orthorhombic KCN (space group Pmmn)
functional: r²SCAN+rVV10
density: 1.65 g/cm^3
cohesive energy (E_coh): 4.86 eV atom⁻¹
experiment: KCN (cubic, Fm-3m): density 1.52 g/cm³ (298 K)

NaGaSiSe₄ (space group Cmcm)
functional: r²SCAN+rVV10
energy above the convex hull: 46 meV atom⁻¹
cohesive energy (E_coh): 3.59 eV atom⁻¹
density: 4.09 g/cm^3

K₂SnI₄ (space group Cmmm)
functional: r²SCAN+rVV10
energy above the convex hull: 23 meV atom⁻¹
cohesive energy (E_coh): 2.76 eV atom⁻¹
density: 3.59 g/cm^3
E_form (SOC): -1.155 eV atom⁻¹

Zr2FeZn (space group P4/mmm)
functional: LDA
net magnetization: 0.13 μB/atom

BaSiP₂ (space group I4̄2d)
functional: r²SCAN+rVV10
EFG tensor eigenvalue Vzz for P: 6.23 ×10²¹ V/m²
η of the EFG at P: 0.50

Ca3Pd2P3 (space group Cmcm)
functional: r²SCAN
σ_abs/V for a small spherical nanoparticle in water at λ = 400–700 nm: 12 μm²/μm³
σ_abs/V for a small spherical nanoparticle in water at λ = 700–1350 nm: 7.2 μm²/μm³

monolayer HfS2 on Ru(11-20)
functional: r²SCAN+rVV10
remark: the sheet didn't stay whole
unrelaxed separation energy per unit area: 2.81 J/m²
interlayer distance: 1.34 Å
WF of the contact: 4.45 eV
vacuum level shift on adding the 2D layer: 0.716 eV

wurtzite BP, +2.25% biaxial strain in the (11-20) plane
functional: GFN1-xTB (tight binding)
lowest optical-branch frequency at the BZ center (negative for an imaginary mode): 195.8 cm-1

YScZr (space group C2/m)
functional: r²SCAN
dNN(Sc–Zr): 3.15 Å
dNN(Y–Sc): 3.34 Å

Y4RuIr3 (space group I4/mmm)
functional: r²SCAN
EFG tensor eigenvalue Vzz for Y: -0.61 ×10²¹ V/m²
η of the EFG at Y: 0.88

3R-MoSe₂
functional: evGW0@r²SCAN
calculated minimum direct band gap: 2.033 eV
experiment: MoSe2 (P63/mmc): smallest direct gap 1.47 eV (single crystal, optical absorption)

α-quartz SiO2 (space group P3221), Sn on Si's site
functional: r²SCAN with HSE06 band edges
transition level ε(-1/0) measured from the VBM: 6.09 eV
transition level ε(-1/0) measured down from the CBM: 1.68 eV
transition level ε(-2/-1) measured from the VBM: 6.26 eV
transition level ε(-2/-1) measured down from the CBM: 1.52 eV

LiHfRhPb (space group F-43m)
functional: vdW-DF3-opt1
calculated minimum direct band gap: 1.460 eV

LaFeO₃ perovskite (space group Pnma)
functional: r²SCAN
V/N: 12.1 Å^3/atom
experiment: volume 12.11 Å³/atom (diffraction)

two-layer pseudowollastonite (CaSiO₃), Oᵢ defect
functional: r²SCAN with HSE06 band edges
zero-phonon transition energy for electron capture by the q = 0 defect: 3.52 eV
reorganisation energy λ for electron capture by a centre of charge 0: 4.14 eV

Ti₅Co₄Ag (space group P4/mmm)
functional: r²SCAN + spin-orbit coupling
m_orb(Ag) for M ∥ c: 0.002 Bohr magnetons
mL(Ag) with spins along the a direction: -0.005 Bohr magnetons

NaTiVS₃ (space group Cmcm)
functional: HSE06
calculated min. direct gap: 0.33 eV

Ag₂Hg (space group Immm)
functional: r²SCAN
compression modulus: 87 GPa

Tm₂Mo₂C₃(201̄) (space group C2/m), terminated by a half-occupied layer of C, with Tm beneath
functional: r²SCAN
specific surface energy: 2.28 J/m²

CaZrSiGeO7 (space group P1), -0.8% biaxial strain in the (001) plane
functional: HSE06
calculated minimum direct band gap: 6.550 eV
strain energy: 1.318 meV atom⁻¹
average in-plane stress (σxx + σyy)/2 (tensile > 0): -1.818 GPa

AgZn4Al7 (space group P-3m1)
functional: r²SCAN
optical dielectric constant (real part, 633 nm): -35
ε″(633 nm): 29

Hf₂MnAg (space group P4/mmm)
functional: r²SCAN
CIE L*: 76
CIELAB a*: -2
b* value: 0.00
C* value in CIELAB color space: 2

Ni4In3Sn3 (space group P2/m), 1 + 1 superlattice
functional: LAK
remark: doubtful: it includes the strain energy of another functional's geometry
E_f: 0.00 eV atom⁻¹

P-3m1 TiS2(0001) on I4/m Ba2CaWO6(101)
functional: r²SCAN+rVV10
work of separation: 0.59 J/m²
shortest film–substrate distance: 2.88 Å
dipole-induced potential shift at the interface: 2.49 eV